Computed values

## Ag$_{5}$Sb (C2/m, No. 12)
r2SCAN meta-GGA results
elastic constant (C46): -12.6 GPa

## ZrO$_{2}$ (Pca2$_{1}$, No. 29), native O interstitial (O$_{i}$)
DD-RSH-CAM results
transition level above valence band (0/-2): 2.97 eV
transition level below conduction band (0/-2): 3.48 eV

## BiSb2 (Cm)
r²SCAN+rVV10 results
electrons per atom (filled shells, Sb 5p): 3.2
band centre from the Fermi level (filled shells, Sb 5p): -3.07 eV

## Nb2MnPd (P4/mmm)
r2SCAN meta-GGA results
interband ε2 (0.5 eV): 74
interband ε2 (0.75 eV): 54
interband ε2 (1 eV): 62
interband ε2 (1.25 eV): 47
interband ε2 (1.5 eV): 32
interband ε2 (2 eV): 30

## RbYO2 (R-3m), (10-11) surface, ending in half a plane of Rb over O
r2SCAN meta-GGA results
filled surface states above valence top: 0.21 eV
tensile surface stress averaged over directions: 0.4 N/m

## TbHP4O12 (P21/c)
r2SCAN meta-GGA results
field gradient Vzz (H): 2.65 ×10²¹ V/m²
field gradient's asymmetry (H): 0.15
quadrupole coupling size (H): 0.183 MHz
highest NQR line (H): 0.144 MHz

## Sc2Nb3Ge3 (Amm2), (010) surface
r2SCAN meta-GGA results
surface energy: 1.81 J/m²

## TiCoAs (Pnma, No. 62), (001) surface plane, Co termination above As
r2SCAN meta-GGA results
surface energy: 2.24 J/m²

## PrYbSe$_{3}$ (Cmcm, No. 63)
r²SCAN+rVV10 results
bulk modulus: 65 GPa

## MnRh$_{3}$Al$_{2}$ (P-3m1, No. 164)
r²SCAN + spin-orbit coupling results
magnetic anisotropy constant: 0.19 MJ/m³
magnetic anisotropy energy: 0.095 meV per magnetic atom
magnetic anisotropy field: 0.71 T
magnetic hardness parameter: 0.73
bound on the energy product: 88 kJ/m³
spin magnetisation: 0.67 T

## Hf$_{8}$C$_{3}$N$_{4}$ (C2/m, No. 12)
r2SCAN meta-GGA results
volume: 12.7 Å³ per atom

## Ca4NBiTe (Cmcm)
r2SCAN meta-GGA results
mean electron effective mass: 0.31 electron masses

## RaSr3Co4O12 (P1)
r²SCAN+U results
mean electron effective mass: 20.00 electron masses

## Y4CoInGe4 (C2/m)
r2SCAN meta-GGA results
net magnetic moment: 0.00 μB per atom

## CsSCN (Pnma)
r²SCAN+rVV10 and r²SCAN results
electron Frohlich coupling: 4.47
electron polaron binding: 90 meV
electron polaron mass: 3.4 m_e
hole Frohlich coupling: 11.6
mean longitudinal polar phonon: 19 meV

## MgZnNiPtS4 (P-1)
r²SCAN+rVV10 results
net magnetic moment: 0.00 μB per atom

## Ba$_{2}$SrSeO$_{6}$ (Fm-3m, No. 225)
r2SCAN meta-GGA results
bulk modulus: 117 GPa

## TiCu$_{2}$Al (Fm-3m, No. 225), +3% uniaxial strain along [110]
AM05 results
volume: 13.4 Å³ per atom
experiment: unstrained TiCu2Al (Fm-3m): volume 13.66 Å³/atom (diffraction)

## 2H-TaS$_{2}$
r²SCAN+D4 results
shear modulus: 30 GPa
Young's modulus: 75 GPa

## NaPb2BiCl8 (P2/m)
r²SCAN+rVV10 results
distance to the next valence band: 0.43 eV

## PdIn$_{5}$ (P4/mmm, No. 123)
DFT-LDA results
remark: without LO-TO splitting
highest zone-center phonon frequency: 167 cm⁻¹

## MgBeSi$_{2}$P$_{4}$ (I-4, No. 82)
derived from AMSET without the carriers' screening of phonons (r²SCAN's bands fitted to HSE06's, with spin-orbit coupling), and from the phonons' Boltzmann equation (r²SCAN) results
peak figure of merit with holes at 900 K for the lattice scaled from 300 K: 0.296

## Ca$_{2}$SnTe$_{3}$ (P-3m1, No. 164)
M11 results
computed band gap: 5.98 eV

## Ba$_{2}$Pd$_{6}$AuSi (C2/m, No. 12)
r2SCAN meta-GGA results
interband ε2 (3 eV): 11
interband ε2 (5 eV): 4.7